DFT results

When CaB6 (Pm-3m) is calculated with rev-vdW-DF2, the formation energy per atom is -0.4 eV per atom. Experiment gives it a formation enthalpy of -28.6 kcal/mol (298 K).
When Rb3La2HoTe6 (C2/m) is calculated with r²SCAN+rVV10 (remark: 4f levels left out), the ΔE_hull is 6 meV/atom and the theoretical density is 5.19 g/cc.
We ran r²SCAN+rVV10 on Pb2BaSb2 (R-3m) and found that its C_abs/V of a small sphere in water (400–700 nm) is 6.9 μm²/μm³ and its C_abs/V of a small sphere in water (700–1350 nm) is 1.8 μm²/μm³.
When hole-type charge carriers in GaCuCl4 (P-42c) is calculated with r²SCAN + spin-orbit coupling (remark: The holes are so heavy that they may hop rather than move in bands, which the calculation assumes), the S at carrier concentration 1e+18 cm⁻³ and T = 300 K is 753 μV/K, the S at carrier concentration 1e+19 cm⁻³ and T = 300 K is 554 μV/K, the S at carrier concentration 1e+20 cm⁻³ and T = 300 K is 358 μV/K and the S at carrier concentration 1e+21 cm⁻³ and T = 300 K is 178 μV/K.
We ran r2SCAN on Pb3La4 (I-43d) (remark: may be too low, without LO-TO splitting) and found that its high-frequency edge of the phonon DOS is 120 cm-1.
We ran r²SCAN+rVV10 on AlBiSr2Se5 (Cmc21) (temperature: 600 K) and found that its 50% quantile of the κL-weighted phonon frequency distribution for a 100 nm grain size is 39 cm-1 and its 90% quantile of the κL-weighted phonon frequency distribution for a 100 nm grain size is 141 cm-1.
When MnCuP2Se6 (C2) is calculated with r²SCAN+rVV10, the average volume per atom is 23 A^3/atom.
We ran r²SCAN with HSE06 band edges on Sn on the Be site (SnBe) in chalcopyrite SnBeP2 (remark: further charges may be stable) and found that its (2+/+) double donor level above the valence band is 1.50 eV, its (2+/+) double donor level below the conduction band is 0.14 eV, its (+/0) donor level above the valence band is 1.61 eV and its donor ionization energy (+/0) is 0.03 eV.
We ran r²SCAN+rVV10 with HSE06 band edges on a Cl self-interstitial (Cl_i) in PtRb2Cl6 (Fm-3m) and found that its (+/-) transition level above the valence band is 1.64 eV and its (+/-) transition level below the conduction band is 1.52 eV.
We ran r²SCAN + spin-orbit coupling on HfScCuS4 (Imma) (remark: The undoped crystal's own electrons and holes change the coefficient by 10 μV/K or more up to 10¹⁸ per cm³ at 300 K, up to 10¹⁹ at 600 K and up to 10²⁰ at 900 K, and the second set's often at heavier doping and lower temperature too. Those values, of which some even have their sign reversed, hang on the gap, and on giving electrons and holes the same relaxation time. r2SCAN usually makes a gap too narrow. HSE06 gives these bands a gap of 0.89 eV) and found that its undoped Seebeck coefficient at room temperature is -138 μV/K, its undoped Seebeck coefficient at 600 K is -52 μV/K and its undoped Seebeck coefficient at 900 K is -30 μV/K.
When AlZnNiTi (F-43m) is calculated with r2SCAN, the absorptive part of the interband relative permittivity at 0.5 eV is 4.7, the absorptive part of the interband relative permittivity at 0.75 eV is 6.8, the absorptive part of the interband relative permittivity at 1 eV is 25, the absorptive part of the interband relative permittivity at 1.25 eV is 31, the absorptive part of the interband relative permittivity at 1.5 eV is 21 and the absorptive part of the interband relative permittivity at 2 eV is 15.
When MnBi4Se7 (Cm) is calculated with r²SCAN+rVV10, the first-neighbor distance r(Mn–Se) is 2.59 Å and the first-neighbor distance r(Bi–Se) is 2.76 Å.
When Rh6ZrU (P4/mmm) is calculated with r2SCAN, the mean Bader charge on uranium atoms is 1.44 e, the mean Bader charge on zirconium atoms is 1.76 e and the mean Bader charge on rhodium atoms is -0.53 e.
When Nb2Se2S (P21/m) is calculated with r2SCAN, the formation energy per atom is -1.0 eV per atom.
We ran rev-vdW-DF2 on hcp Ho (P63/mmc) and found that its average volume per atom is 30 A^3/atom. Experimentally, it has a volume of 31.12 Å³/atom (diffraction).
When a ScAlO3 (001)/Y3GaO6 (110) stack is calculated with r²SCAN+rVV10, the ideal work of separation is 2.37 J/m², the smallest cross-interface atomic separation is 1.89 Å and the interface dipole potential step ΔV is 1.50 eV.